First-principles data

| Crystal | Symmetry | Case | observed | Method | Remark | Result |
|---|---|---|---|---|---|---|
| inverse spinel cobalt ferrite | Imma | transition: Curie | CoFe2O4 (Fd-3m): Curie temperature = 793 K | r²SCAN+U fit to orders, Monte Carlo | - | Curie temperature from energy mapping 725 K |
| W₂Mo | I4/mmm | - | - | DFT-PBEsol | - | lowest Γ-point phonon frequency excluding acoustic modes (imaginary reported as negative) 149.5 cm^-1; phonon contribution to the basal-plane electrical resistivity at 300 K 5.475 uOhm cm; c-axis ρ_e-ph at 300 K 5.562 uOhm cm; λ_e-ph 0.328; average distance an electron travels between collisions at 300 K 15.01 nm |
| Pt₃Zr | P6₃/mmc | - | - | PW91 | doubtful | density of electronic states g(E) within roughly 0.2 eV on either side of the Fermi level 0.233 states/eV per atom |
| Cs2AuSbCl6 | Fm-3m | - | - | optB88-vdW | - | cell volume per atom 31.0 Å3/atom |
| Ga₇Cs | R3̄m | - | - | r²SCAN+rVV10 | - | current spin polarization P (majority minus minority) 0.0 %; √⟨v_F²⟩ 4.88 10⁵ m/s; lowest Drude plasma frequency in any crystal direction 0.94 eV; product of bulk resistivity and electron mean free path 48.7 10⁻¹⁶ Ω m²; ρλ figure of merit along the optimum axis 35.2 10⁻¹⁶ Ω m²; resistivity scaling figure of merit ρ_0 × λ (worst axis) 208.6 10⁻¹⁶ Ω m² |
| SiGe | P2₁/m | - | Si0.5Ge0.5 (diamond-type random alloy, Fd-3m): highest zone-centre phonon = 490 cm⁻¹ (film, 300 K, Raman scattering) | DFT-PBEsol | without LO-TO splitting | highest optical phonon frequency at Γ 484 cm^-1 |
| AuYTl₂Te₃ | P1̄ | - | - | r²SCAN+rVV10 | - | shear modulus G 14 GPa; Young modulus 36.8 GPa |
| thortveitite-type yttrium pyrosilicate | - | - | volume = 12.92 Å³/atom (280 K, diffraction) | PET-OMAD-S (machine-learned potential) | - | cell volume per atom 13.0 Å3/atom |
| PtNa₂H₅ | P4/mmm | - | - | DFT-r2SCAN | - | theoretical band gap 0.00 eV |
| NaGe (sodium germanide) | C2/c | - | - | DFT-HSE06 | - | theoretical minimum vertical gap between the valence and conduction bands 1.26 eV |
| delta′-LiAl3 | Pm-3m | - | - | PBEsol, at 300 K with vibrations | - | finite-temperature volume V at 300 K (DFT-PBEsol, vibrations included) 16.35 Å3/atom |
| Al₇Hf | P4/mmm | - | - | r²SCAN+rVV10, from the Fermi surface | - | average unscreened plasma frequency 5.70 eV |